| Formula | Symmetry | Case | experimental value | Method | Remark | Formation energy [eV per atom] |
|---|---|---|---|---|---|---|
| HfZrPtSe6 | Cm | - | - | SCAN+rVV10 | doubtful: it includes the strain energy of another functional's geometry | -1.1 |
| LaPdSn$_{2}$ | Cmcm | - | - | vdW-DF | doubtful: it includes the strain energy of another functional's geometry | -0.6 |
| Cs$_{2}$ZnMnCl$_{6}$ | Fm-3m | - | - | r²SCAN+U+rVV10 | - | -1.9 |
| ordered SnTe$_{0.8}$S$_{0.2}$ | R3m | - | - | HSE06+D3 | - | -0.3 |
| NbMnSi | P-62m | - | - | r²SCAN | - | -0.6 |
| Ti$_{4}$ZnSiN$_{2}$ | P-6m2 | - | - | r²SCAN | - | -1.2 |
| Sr6GaN5 | P63/mcm | - | - | r²SCAN | - | -0.8 |
| MnAlCl$_{6}$ | C2/m | - | - | r²SCAN+rVV10 | - | -1.6 |
| NiPt$_{3}$Zn$_{2}$ | P4/mmm | - | - | r²SCAN | - | -0.4 |
| ordered Sn$_{0.75}$Si$_{0.25}$ | P-1 | - | - | r²SCAN | - | 0.1 |
| Ta$_{3}$Fe$_{3}$N | Fd-3m | - | - | r²SCAN | - | -0.5 |
| ErCl$_{3}$ | C2/m | - | formation enthalpy -970 kJ/mol, or -2.51 eV/atom (298 K) | GGA-PBEsol | - | -2.4 |
| cubic Rb$_{2}$KGaF$_{6}$ | - | - | - | r²SCAN | - | -3.1 |
| Cs$_{4}$K$_{3}$BaCl$_{8}$ | R-3m | - | - | r²SCAN+rVV10 | - | -2.2 |
| ScZrNO2 | I212121 | - | - | RPA@r²SCAN | - | -2.8 |
| La2Cu3AuAs4 | P-4m2 | - | - | r²SCAN | - | -0.7 |
| MnFePtNi$_{3}$ | Pmmm | superlattice with a 2 + 2 repeat | - | r²SCAN | doubtful: it includes the strain energy of another functional's geometry | -0.1 |
| layered lithium cobaltate | - | - | formation enthalpy -1.757 eV/atom (powder, 298 K, high-temperature oxide melt drop solution calorimetry) | PBE0 | - | -1.7 |
| Cs$_{4}$Au$_{2}$O | C2/m | - | - | r²SCAN | - | -0.7 |
| Y$_{3}$Zn$_{2}$ | P4/mbm | - | - | r²SCAN | - | -0.3 |
| CaUO$_{3}$ | Pmma | - | - | r²SCAN+U | - | -3.4 |
| Ag$_{2}$SbTe$_{3}$ | Immm | - | - | r²SCAN+rVV10 | - | -0.1 |
| NaSrAlH$_{6}$ | F-43m | - | - | HSE | doubtful: it includes the strain energy of another functional's geometry | -0.3 |
| Y$_{2}$CoPt | Amm2 | - | - | r²SCAN | - | -0.7 |